Simulation summary

Within r2SCAN, Pb4CdS2Se3 [R3m] is found to have a volume of 27 Å³ per atom.

Within r2SCAN+rVV10, NaOsH2Br8 [C2/m, #12] is found to have a volume of 27 Å³ per atom.

Within r2SCAN, Nb3P [I-4, #82] is found to have a nearest neighbours (Nb–P) of 2.55 Å.

Within r2SCAN, LiSrBO3 [P21/c, #14] is found to have a cohesive energy of 5.85 eV per atom.

A neutral S vacancy (6-fold site) in Ba6ZrS8 [Fm-3m] (30-atom cell, from the pure elements) was studied in PBEsol, where its formation energy equals 4.8 eV.

Within r2SCAN, Pd2PtAg [Cmmm, #65] is found to have a bulk modulus of 185 GPa.

Within HSE06, RbCeGeS4 [P21/m] is found to have a calculated band gap of 3.2 eV.

Within r2SCAN, LiNbRhIn [F-43m, #216] (keeping the LiNbRhAl lattice) is found to have a shear modulus (Hill average) of 92.69 GPa, a Young's modulus (Hill average) of 244.0 GPa, an elastic constant C11 of 301.2 GPa, an elastic constant C12 of 181.1 GPa and an elastic constant C44 of 124.0 GPa.

EuIr4B4 [P42/n] was studied in r2SCAN, where its net magnetic moment equals 0.0 μB per atom.

tsumoite (BiTe) (calculated at 300 K) was studied in r2SCAN+rVV10, where its median free path (heat carriers) equals 17 nm, its median speed (heat carriers) equals 1.0 km/s and its median lifetime (heat carriers) equals 16 ps.

Experiment gives GeO2 (rutile, P42/mnm) a band gap of 4.6 eV (single crystal, spectroscopic ellipsometry). Within DD-RSH-CAM, alpha-PbO2-type GeO2 is found to have a calculated widest gap near the Fermi level of 5.635 eV and a calculated gap between filled and empty levels of 5.635 eV.

Th5Be4Ga2Si5 [P-3m1, #164] was studied in r2SCAN, where its calculated band gap equals 0.0 eV.

RuTaO4 [I41md, #109] was studied in r2SCAN, where its bulk modulus equals 253 GPa.

the AlN(0001)–Ni2P interface was studied in r2SCAN with HSE06 band edges (remark: this method failed its lab check), where its electron barrier equals 2.29 eV and its hole barrier equals 3.32 eV.

Sb2O(SO4)2 [P41212, #92] was studied in r2SCAN, where its bulk modulus equals 20 GPa.

A carbon substitutional on oxygen (CO) in Bi2O2(SeO4) [Ccce, #68] (chemical potentials from equilibrium with the compound's decomposition products, position 16i, (x, y, z) = (0.16, 0.18, 0.41)) was studied in r2SCAN with HSE06 band edges (remark: further charges may be stable), where its formation energy with Fermi level in mid gap equals 6.84 eV.